Simulation summary

[PET-OMAD-S (machine-learned potential)] Hf₂RhCu (space group P4/mmm, #123): shear modulus (Hill average) = 26.29 GPa, Young's modulus (Hill average) = 74.38 GPa, elastic constant C11 = 159.4 GPa, elastic constant C12 = 151.2 GPa, elastic constant C13 = 123.7 GPa, elastic constant C33 = 186.2 GPa
[QSGW] Hg₃AsS₄Br (space group P6₃mc, #186), on the r2SCAN structure: calculated band gap = 3.03 eV [measured: band gap = 2.43 eV (optical absorption)]
[r²SCAN] Mg₄BC (space group P-3m1, #164), P-3m1 order with 0% unlike pairs: density of states within about 0.4 eV of the Fermi level = 0.229 states/eV per atom, energy relative to the P3m1 order = 205.1 meV/atom
[r2SCAN+rVV10] Ag₂MgSiTe₄ (space group I-4, #82): calculated band gap = 1.33 eV
[r²SCAN] Ba4IrO6 (space group R-3c): electron mass (in the ab plane) = 46 m_e
[r²SCAN] Ca2AuBi (space group Fm-3m): density = 7.42 g/cm³, energy above competing phases = 42 meV/atom, cohesive energy = 3.40 eV/atom, states at Fermi level = 0.00 per eV per atom
[r²SCAN] Y₆PN₂S₂ (space group C2/m, #12): permittivity at 633 nm (ε1) = -0.72, permittivity at 633 nm (ε2) = 7.4
[r2SCAN+rVV10] Ag₃InZrTe₄ (space group P-43m, #215): mean Bader charge (Ag) = 0.11 e, mean Bader charge (In) = 0.59 e, mean Bader charge (Zr) = 1.62 e, mean Bader charge (Te) = -0.63 e
[r2SCAN+rVV10 shifted to the HSE06 gap] CsK₂InBr₄ (space group P2/m, #10): refractive index at 589 nm (nearly perpendicular to the bc plane) = 1.84, refractive index at 589 nm (along b) = 1.84, refractive index at 589 nm (at 7° from c) = 1.85
[rev-vdW-DF2] Ag₂HfCl₆ (space group R-3, #148): lowest optical phonon at the zone centre (negative if imaginary) = 19.51 cm⁻¹
[r²SCAN] CaGe (space group Cmcm, #63): volume = 24.6 Å³ per atom
[r2SCAN+rVV10] C₄H₈Cl₂CuN₂O₄ (space group C2/c, #15): hole mass (at 4° from the normal to the bc plane) = 1.8 m_e, hole mass (at 4° from c) = 8.4 m_e, hole mass (along b) = 19 m_e
[r2SCAN+U ΔSCF, scaled to measurement] Gd₂B₄O₉ (space group P-1, #2): estimated energy of Ce³⁺'s lowest 4f-5d absorption = 4.06 eV
[PET-MAD-S 1.6 (machine-learned potential)] NaBaSF (space group P4/nmm, #129) (remark: without LO-TO splitting): top optical phonon = 333 cm⁻¹
[r2SCAN+rVV10 shifted to the HSE06 gap] NaCaSb (space group P-62m, #189): calculated onset above band gap = 0.56 eV, onset of direct absorption at 10 per μm = 2.47 eV, direct absorption at 589 nm = 2.4 per μm, efficiency of an ideal solar cell 0.5 μm thick by direct absorption = 19.9 %
[r2SCAN+rVV10] La₆CP₂S₃ (space group C2/m, #12): wavelength (dip in reflectance) = 740 nm, reflectance (dip in reflectance) = 15 %
[r²SCAN] Tb₅Mg₂₄ (space group I-43m, #217): states at the Fermi level = 0.61 per eV per atom
[HSE06] monoclinic ZrO2 (space group P21/c), Ca on Zr's site next to Hf on Zr's site (remark: the host may rearrange around Ca_Zr–Hf_Zr(0); shallow levels aren't counted): highest stable charge = 0 e
[r2SCAN+rVV10] GaPTeS₃ (space group P1, #1): bulk over shear modulus = 1.60, longitudinal sound speed = 3.65 km/s, transverse sound speed = 2.13 km/s, mean sound speed = 2.36 km/s, Debye temperature = 240 K, minimum lattice thermal conductivity = 0.51 W/(m K)
[HSE03] TaGeP (space group P4/nmm): density of states within about 0.2 eV of the Fermi level = 0.155 states/eV per atom, shear modulus (Hill average) = 119.6 GPa, Young's modulus (Hill average) = 292.7 GPa, elastic constant C11 = 318.9 GPa, elastic constant C12 = 104.5 GPa, elastic constant C13 = 78.83 GPa
[r2SCAN+rVV10] Ga(NH3)F3 (space group Aem2), (100) surface, ending in half a plane of F over H2F, from the bulk band edges: surface electron affinity = 3.30 eV
[r²SCAN] Ti2CO (space group R-3m): shear modulus = 147 GPa, Young's modulus = 366 GPa
[r2SCAN with HSE06 band edges] zinc gallate (ZnGa₂O₄) (space group Imma, #74), Zn on the Ga site, site 4e at 0 0.25 0.63, in the growth that favours it most (remark: further charges may be stable): formation energy with Fermi level in mid gap = 0.62 eV
[HSE06] BaLa2NiO5 (space group Immm): sizes of the largest moments within atomic spheres (Ni) = 1.65 μB